zinc-blende BP in F-43m, -3% biaxial strain in the (111) plane by PET-MAD-S 1.6 (machine-learned potential) => lattice thermal conductivity at 300 K, averaged over x, y and z 643.5 W m-1 K-1, lattice thermal conductivity κ⊥ (normal to c) at 300 K 658.6 W m-1 K-1, c-axis κ_lat at 300 K 613.4 W m-1 K-1, average κL at 300 K (isotopically pure) 728.1 W m-1 K-1; vs expt.: unstrained BP (F-43m): thermal conductivity 490 W/(m K) (295 K, time-domain thermoreflectance), thermal conductivity 490 W/(m K); unstrained BP (cubic, F-43m): thermal conductivity 500 W/(m K) (298 K)
zinc-blende InP in F-43m by PBEsol => lattice thermal conductivity at 300 K, averaged over x, y and z 64.30 W m-1 K-1, average κL at 300 K (isotopically pure) 64.98 W m-1 K-1; vs expt.: thermal conductivity 68 W/(m K) (300 K, handbook value)
β-CN2Sr, -0.8% isotropic strain within the (0001) plane by PET-OMAD-S (machine-learned potential) => lattice thermal conductivity at 300 K, averaged over x, y and z 9.915 W m-1 K-1, lattice thermal conductivity κ⊥ (normal to c) at 300 K 9.778 W m-1 K-1, c-axis κ_lat at 300 K 10.19 W m-1 K-1, average κL at 300 K (isotopically pure) 9.957 W m-1 K-1
magnesite (CMgO3) in R-3c, pressure: 3 GPa by PET-MAD-S 1.6 (machine-learned potential) => lattice thermal conductivity at 300 K, averaged over x, y and z 19.92 W m-1 K-1, lattice thermal conductivity κ⊥ (normal to c) at 300 K 19.49 W m-1 K-1, c-axis κ_lat at 300 K 20.78 W m-1 K-1, average κL at 300 K (isotopically pure) 20.40 W m-1 K-1; vs expt.: CMgO3 (magnesite, R-3c) at ambient pressure: thermal conductivity 5.83 W/(m K), thermal conductivity 5.82 W/(m K) (298 K, natural)
As2CaMg2 in P-3m1 by PBEsol => lattice thermal conductivity at 300 K, averaged over x, y and z 5.815 W m-1 K-1, lattice thermal conductivity κ⊥ (normal to c) at 300 K 6.071 W m-1 K-1, c-axis κ_lat at 300 K 5.302 W m-1 K-1, average κL at 300 K (isotopically pure) 5.882 W m-1 K-1
Ca3Cl3P perovskite, +1.5% isotropic strain within the (001) plane by PET-MAD-S 1.6+D3(BJ) (machine-learned potential) => lattice thermal conductivity at 300 K, averaged over x, y and z 4.100 W m-1 K-1, lattice thermal conductivity κ⊥ (normal to c) at 300 K 3.848 W m-1 K-1, c-axis κ_lat at 300 K 4.605 W m-1 K-1, average κL at 300 K (isotopically pure) 4.160 W m-1 K-1
Al2As2GaP in P3m1 by PET-OMat-S (machine-learned potential) => lattice thermal conductivity at 300 K, averaged over x, y and z 29.91 W m-1 K-1, lattice thermal conductivity κ⊥ (normal to c) at 300 K 33.87 W m-1 K-1, c-axis κ_lat at 300 K 21.98 W m-1 K-1, average κL at 300 K (isotopically pure) 30.23 W m-1 K-1
cubic AsB in F-43m, -3% isotropic strain within the (001) plane by PET-OMat-S+D3(BJ) (machine-learned potential) => lattice thermal conductivity at 300 K, averaged over x, y and z 1086 W m-1 K-1, lattice thermal conductivity κ⊥ (normal to c) at 300 K 1075 W m-1 K-1, c-axis κ_lat at 300 K 1106 W m-1 K-1, average κL at 300 K (isotopically pure) 1211 W m-1 K-1; vs expt.: unstrained AsB (F-43m): thermal conductivity 1500 W/(m K) (295 K, nanosecond TDTR); unstrained AsB (zincblende, F-43m): thermal conductivity 1300 W/(m K) (single crystal, 298 K), thermal conductivity 1160 W/(m K) (single crystal, 298 K, natural boron, highest of many spots, time-domain thermoreflectance)
rock-salt SrS in Fm-3m, at 2 GPa by PBEsol => lattice thermal conductivity at 300 K, averaged over x, y and z 15.93 W m-1 K-1, average κL at 300 K (isotopically pure) 16.11 W m-1 K-1
Al2GaP3 in Imm2 by PET-OMAD-S+D3(BJ) (machine-learned potential) => lattice thermal conductivity at 300 K, averaged over x, y and z 37.30 W m-1 K-1, average κL at 300 K (isotopically pure) 38.04 W m-1 K-1
Al2O4Zn spinel by PET-OMat-S (machine-learned potential) => lattice thermal conductivity at 300 K, averaged over x, y and z 22.84 W m-1 K-1, average κL at 300 K (isotopically pure) 23.49 W m-1 K-1; vs expt.: thermal conductivity 27.3 W/(m K) (ceramic, 97.0% dense, xenon flash)
ordered Mg0.5Zn0.5O in P-6m2, -2% isotropic strain within the (0001) plane by PET-MAD-S 1.6 (machine-learned potential) => lattice thermal conductivity at 300 K, averaged over x, y and z 24.79 W m-1 K-1, lattice thermal conductivity κ⊥ (normal to c) at 300 K 20.17 W m-1 K-1, c-axis κ_lat at 300 K 34.04 W m-1 K-1, average κL at 300 K (isotopically pure) 26.07 W m-1 K-1
2H-CSi in P6_3mc by PET-OMat-S (machine-learned potential) => lattice thermal conductivity at 300 K, averaged over x, y and z 400.0 W m-1 K-1, lattice thermal conductivity κ⊥ (normal to c) at 300 K 424.2 W m-1 K-1, c-axis κ_lat at 300 K 351.5 W m-1 K-1, average κL at 300 K (isotopically pure) 449.1 W m-1 K-1; vs expt.: CSi (4H, P63mc): thermal conductivity 345 W/(m K) (single crystal, along c, 300 K, semi-insulating); CSi (6H, P63mc): thermal conductivity 4.9 W/(cm K) (single crystal, in the basal plane, 300 K, n-type, N impurity 1e17 per cm3, longitudinal heat flow); CSi (phase not stated): thermal conductivity 4.9 W/(cm K) (approximate)
Sc2InN3 in I4/mmm by PET-OMat-S (machine-learned potential) => lattice thermal conductivity at 300 K, averaged over x, y and z 13.11 W m-1 K-1, lattice thermal conductivity κ⊥ (normal to c) at 300 K 14.93 W m-1 K-1, average κL at 300 K (isotopically pure) 13.12 W m-1 K-1
TeZn in F-43m by PET-MAD-S 1.6 (machine-learned potential) => lattice thermal conductivity at 300 K, averaged over x, y and z 28.69 W m-1 K-1, average κL at 300 K (isotopically pure) 30.20 W m-1 K-1; vs expt.: thermal conductivity 18 W/(m K) (cubic, 300 K)
B4PSb3 in P-43m by PET-MAD-S 1.6 (machine-learned potential) => lattice thermal conductivity at 300 K, averaged over x, y and z 150.1 W m-1 K-1, average κL at 300 K (isotopically pure) 190.1 W m-1 K-1